Calculated properties

formula  symmetry  case  method  remark  highest-frequency Γ mode without LO–TO splitting [cm-1]  experiment
Nb1 P1  No. 109  -  GGA-PBEsol  without LO-TO splitting  390  highest zone-centre phonon = 389.2 cm⁻¹ (non-centrosymmetric body-centred tetragonal (NbAs type), single crystal, 300 K, polarized micro-Raman)
O10 Ti1 U1 V2  No. 15  -  r²SCAN  without LO-TO splitting  1013  -
Hf1 Se4 W1  No. 187  -  optB88-vdW  without LO-TO splitting  272  -
C1 N2 Nb1 Ti2  No. 139  -  r²SCAN  without LO-TO splitting  638  -
CaF2-type CoSi2  -  +1.5% uniaxial strain along [001]  GFN1-xTB (tight binding)  without LO-TO splitting  338  -
Au1 Te1 Tl1  No. 198  -  r²SCAN  without LO-TO splitting  131  -
Ga2 In1 N3  No. 119  +1% biaxial strain in the (001) plane  CHGNet 0.3.0 (machine-learned potential)  without LO-TO splitting  551  -
L12 Ag3In  -  -0.5% biaxial strain in the (001) plane  r²SCAN  without LO-TO splitting  147  -
rutile SnO2  -  started as Pnnm  GGA-PBEsol  without LO-TO splitting  733  highest zone-centre phonon = 781 cm⁻¹ (Raman)
half-Heusler LiMgP  -  -  PET-OMat-S+D3(BJ) (machine-learned potential)  without LO-TO splitting  360  -
Ba1 F3 Li1  No. 221  -  PET-MAD-S 1.6 (machine-learned potential)  without LO-TO splitting  399  -
rutile OsO2  -  -  GGA-PBEsol  without LO-TO splitting  742  highest zone-centre phonon = 727 cm⁻¹ (rutile, B2g, highest of Raman-active modes only, Raman scattering)
zinc-blende CdTe  F-43m  -  GGA-PBEsol  without LO-TO splitting  142  highest zone-centre phonon = 141 cm⁻¹ (Raman scattering)
Ge2 I2 Te1  No. 166  -  r2SCAN+D4  without LO-TO splitting  177  -
rocksalt TiC  No. 225  at 9 GPa  r²SCAN  without LO-TO splitting  540  -
hexagonal Li3Sb  No. 194  -  GGA-PBEsol  without LO-TO splitting  428  -
Cd1 H1 Sb1 Sr1  No. 156  -  r²SCAN  without LO-TO splitting  1168  -
Ac1 K1 O2  No. 166  -  r²SCAN  without LO-TO splitting  396  -
Mg1 Mo1 N2  No. 194  -  GGA-PBEsol  without LO-TO splitting  781  -
hexagonal close-packed Y  -  -  PET-OMat-S (machine-learned potential)  without LO-TO splitting  141  -
TaP  I41md  -  PET-OMAD-S (machine-learned potential)  without LO-TO splitting  395  highest zone-centre phonon = 411 cm⁻¹ (single crystal, Raman at room temperature)
Al1 C2 Nb1  No. 156  -  PET-OMat-S (machine-learned potential)  doubtful; without LO-TO splitting  670  -
Ga1 In3 N4  No. 166  -  GGA-PBEsol  without LO-TO splitting  561  -
wurtzite CdSe  -  -2% biaxial strain in the (0001) plane  GGA-PBEsol  without LO-TO splitting  188  -